Computed values

[HSE06 with spin–orbit coupling] Ba4RhSbO8 [Cmmm], electrons: Seebeck coefficient α for a doping density of 1e+18/cm³ at 600 K = -614 μV/K, Seebeck coefficient α for a doping density of 1e+19/cm³ at 600 K = -416 μV/K, Seebeck coefficient α for a doping density of 1e+20/cm³ at 600 K = -218 μV/K, Seebeck coefficient α for a doping density of 1e+21/cm³ at 600 K = -47 μV/K
[r2SCAN+rVV10 with HSE06 band edges] AgInTeSe [Cc], In on Ag's site, in the growth that favours it most (remark: further charges may be stable): formation energy with the Fermi level at midgap = 0.62 eV
[HSE06 with spin–orbit coupling] TlMo3Te3 [P6_3/m]: intrinsic a-axis conductivity per unit relaxation time (σa/τ) at T = 300 K = 1.0 ×10¹⁸ per Ω m s, intrinsic a-axis conductivity per unit relaxation time (σa/τ) at T = 600 K = 1.1 ×10¹⁸ per Ω m s, intrinsic a-axis conductivity per unit relaxation time (σa/τ) at T = 900 K = 1.1 ×10¹⁸ per Ω m s, intrinsic c-axis conductivity per unit relaxation time (σc/τ) at T = 300 K = 140 ×10¹⁸ per Ω m s, intrinsic c-axis conductivity per unit relaxation time (σc/τ) at T = 600 K = 150 ×10¹⁸ per Ω m s, intrinsic c-axis conductivity per unit relaxation time (σc/τ) at T = 900 K = 160 ×10¹⁸ per Ω m s
[r²SCAN] Nb2MoRh [P4/mmm]: Nb-site Vzz = 1.18 ×10²¹ V/m², Nb quadrupolar asymmetry parameter ηQ = 0.00, unsigned quadrupole coupling constant (QCC) of Nb = 9.15 MHz, highest zero-field quadrupole resonance frequency of the Nb nuclei = 1.53 MHz, Mo-site Vzz = 5.13 ×10²¹ V/m², Mo quadrupolar asymmetry parameter ηQ = 0.00
[r2SCAN+rVV10] Ba6Bi2SbI3 [C2/m]: mean Bader effective charge QB of Ba = 1.34 e, mean Bader effective charge QB of Bi = -1.81 e, mean Bader effective charge QB of Sb = -1.86 e, mean Bader effective charge QB of I = -0.85 e
[r²SCAN] Hf4MoS [C2/m]: ε2 at 0.5 eV excluding the intraband (Drude) term = 27, ε2 at 0.75 eV excluding the intraband (Drude) term = 26, ε2 at 1 eV excluding the intraband (Drude) term = 28, ε2 at 1.25 eV excluding the intraband (Drude) term = 28, ε2 at 1.5 eV excluding the intraband (Drude) term = 26, ε2 at 2 eV excluding the intraband (Drude) term = 24
[r2SCAN with HSE06 band edges] orthorhombic ZWP, oxygen vacancy, site 8d at 0.03 0.17 0.42, in the growth that favours it most (remark: further charges may be stable): formation energy with the Fermi level at midgap = 1.65 eV
[r²SCAN] ScMgCo [I4mm]: mean Sc Bader volume = 13.3 Å³, mean Mg Bader volume = 10.2 Å³, mean Co Bader volume = 30.5 Å³
[r²SCAN] scrutinyite-type stannic oxide, -1.5% biaxial strain in the (100) plane: unit-cell edge length a = 4.822 Å, b-axis lattice constant = 5.667 Å, unit-cell parameter c = 5.169 Å, density ρ = 7.087 g/cm³, mean NN distance = 2.029 Å, minimum first-shell coordination distance d_min of Sn = 2.029 Å; vs experiment: SnO2 (Pbcn): a = 4.714, b = 5.727, c = 5.214 Å (powder, X-ray diffraction, on the paper's own axes); unstrained SnO2 (rutile, P42/mnm): density 6.85 g/cm³
[PBE0] hexagonal boron nitride, complex formed by a magnesium dopant on a boron site and a magnesium dopant on a boron site (remark: Mg_B–Mg_B can rearrange into a lower defect): trap level Et − Ev (−2/0) = 3.37 eV
[HSE06] normal spinel magnesium indium sulfide, sulfur-on-indium antisite: trap level Et − Ev (0/+1) = 1.07 eV, trap depth Ec − Et (0/+1) = 1.68 eV, trap level Et − Ev (−1/0) = 1.72 eV, trap depth Ec − Et (−1/0) = 1.03 eV, trap level Et − Ev (−3/−1) = 2.29 eV, trap depth Ec − Et (−3/−1) = 0.46 eV
[r2SCAN+rVV10] Ba2Sc2Sb2As [I4/mmm]: reflectance at 450 nm = 41 %, reflectance at 550 nm = 38 %, reflectance at 633 nm = 37 %, reflectance at 650 nm = 37 %
[HSE06] Ba4ZnIr2O10 [Cmc2_1]: calculated bandgap = 1.09 eV
[r²SCAN] Tm5Ru2 [C2/c]: Tm–Ru nearest-neighbor distance = 2.68 Å
[dielectric-dependent PBE0] 4H-SiC–a-Al0.5P0.5O1.22N0.52 interface (remark: a learned potential made the glass): calculated band gap of the dielectric = 7.11 eV
[HSE06] Rb3MnH5 [I4/mcm], (101) surface, ending in half a plane of H over H and Rb, from the bulk band edges: VBM depth below vacuum = 4.87 eV
[r²SCAN] La2PtGe2 [P4/mbm]: density ρ = 9.08 g/cm³, E_hull (compound itself excluded from the hull) = 139 meV/atom, cohesive energy of the solid = 5.23 eV/atom, DOS at EF = 0.33 per eV per atom
[DD-RSH-CAM] MgIn2O4 [R3m]: calculated Eg^dir = 4.257 eV
[r²SCAN] weberite calcium pyroantimonate: E_f = -2.36 eV/atom
[HSE06] 2H-MoS2 [P63/mmc], Cl on S's site next to O on S's site: trap level Et − Ev (0/+1) = 0.81 eV, trap depth Ec − Et (0/+1) = 0.63 eV
[r²SCAN] olivine-type NaTmGeO4, at 300 K: percentage ratio of third-order to harmonic forces under classical thermal sampling = 15, four-phonon percentage of the total scattering rate of heat-carrying phonons = 5, percentage contribution of tunneling to thermal conductivity = 6
[r²SCAN] Ba3Mg2Cu2Bi4 [P-3m1]: E_f = -0.72 eV/atom
[MACE-MPA-0 (machine-learned potential)] Li2SnSTe2 [P3m1]: GH = 9.41 GPa, isotropic Young's modulus in the Voigt–Reuss–Hill (VRH) scheme = 25.11 GPa, elastic constant C11 = 36.95 GPa, elastic constant C12 = 24.28 GPa, elastic constant C13 = 15.91 GPa, elastic constant C33 = 41.24 GPa
[r²SCAN] Mg2Pt5Si [Pbam]: volume-specific absorption cross-section σ_abs/V of a small sphere in H₂O (400–700 nm) = 14 μm²/μm³, volume-specific absorption cross-section σ_abs/V of a small sphere in H₂O (700–1350 nm) = 2.6 μm²/μm³
[r²SCAN] ordered In0.8Al0.2P0.8Sb0.2 [Imm2], +3% biaxial strain in the (001) plane, other dimensions held: mean NN distance = 2.595 Å, minimum first-shell coordination distance d_min of Al = 2.482 Å, longest Al bond length in the first coordination shell = 2.483 Å
[r²SCAN] Sn5O2(PO4)2 [P-1]: me* = 0.94 m_0
[r²SCAN] Hf2SnSb3 [P-4m2], +0.75% biaxial strain in the (100) plane: lowest zone-center optical phonon frequency (negative if imaginary) = 56.03 cm^-1
[Boltzmann equation in r2SCAN] baddeleyite-type tantalum oxynitride: wave-like tunneling fraction of the lattice thermal conductivity at 300 K from the Boltzmann transport equation with r2SCAN = 1.27 %, lattice thermal conductivity anisotropy ratio κ_max/κ_min at 300 K (BTE, r2SCAN) = 1.09, lattice thermal conductivity along the least conductive direction at 300 K (BTE, r2SCAN) = 23.12 W/(m K), r2SCAN Boltzmann-equation mean phonon linewidth relative to frequency at 300 K = 0.87 %, lattice thermal conductivity (κxx + κyy + κzz)/3 at 300 K in r2SCAN = 24.4 W/(m K)
[r2SCAN+rVV10] La6AuTe5 [C2/m]: La–Au nearest-neighbor distance = 3.07 Å, La–Te nearest-neighbor distance = 3.22 Å
[r2SCAN+U] BiCo4O8 [C2/m]: 6s-projected electron count per Bi site in the occupied bands = 1.8, occupied Bi 6s band center relative to the valence band maximum = -9.27 eV, 6p-projected electron count per Bi site in the occupied bands = 1.1, occupied Bi 6p band center relative to the valence band maximum = -4.91 eV, 3d-projected electron count per Co site in the occupied bands = 7.1, occupied Co 3d band center relative to the valence band maximum = -2.86 eV
[r²SCAN] La2OS2 [Ibam]: unsigned quadrupole coupling constant (QCC) of O = 0.125 MHz, highest zero-field quadrupole resonance frequency of the O nuclei = 0.037 MHz, S-site Vzz = 1.82 ×10²¹ V/m², S quadrupolar asymmetry parameter ηQ = 0.93, unsigned quadrupole coupling constant (QCC) of S = 3.06 MHz, highest zero-field quadrupole resonance frequency of the S nuclei = 1.73 MHz
[r²SCAN] SrZn2InGa [Imm2] (remark: metallic, and in good metals electrons carry most of the heat): Wiedemann–Franz estimate of κe at T = 300 K = 49 W/(m K), Pugh's ratio B/G = 1.54, compressional wave velocity = 4.11 km s⁻¹, transverse sound velocity = 2.43 km s⁻¹, Debye-averaged speed of sound = 2.69 km s⁻¹, Debye characteristic temperature = 286 K, theoretical minimum κL = 0.64 W/(m K)